Computed values

At the PBEsol level, TaLuO₄ [Cmcm] shows a lowest optical phonon at the zone centre (negative if imaginary) of 82.19 cm⁻¹, a mean electronic relative permittivity of 3.667 and a long-wavelength refractive index (mean over directions) of 1.915. Experimentally, TaLuO4 (M'-type fergusonite, P2/a, P2/c) has an electronic permittivity of 4.18 (ceramic, 300 K, infrared reflectivity fit). At the rVV10 level, Rb₂MgCaI₆ [Pm] shows a lowest optical phonon at the zone centre (negative if imaginary) of 24.09 cm⁻¹.